Calculated properties

* Fe3 Sn1 (Pm-3n): PET-OMat-S (machine-learned potential) volume 14.0 Å³ per atom; vs lab value: Fe3 Sn1 (P63/mmc): volume 13.98 Å³/atom (diffraction)
* Au1 Mg2 Pd1 (P4/mmm): r²SCAN volume 16.6 Å³ per atom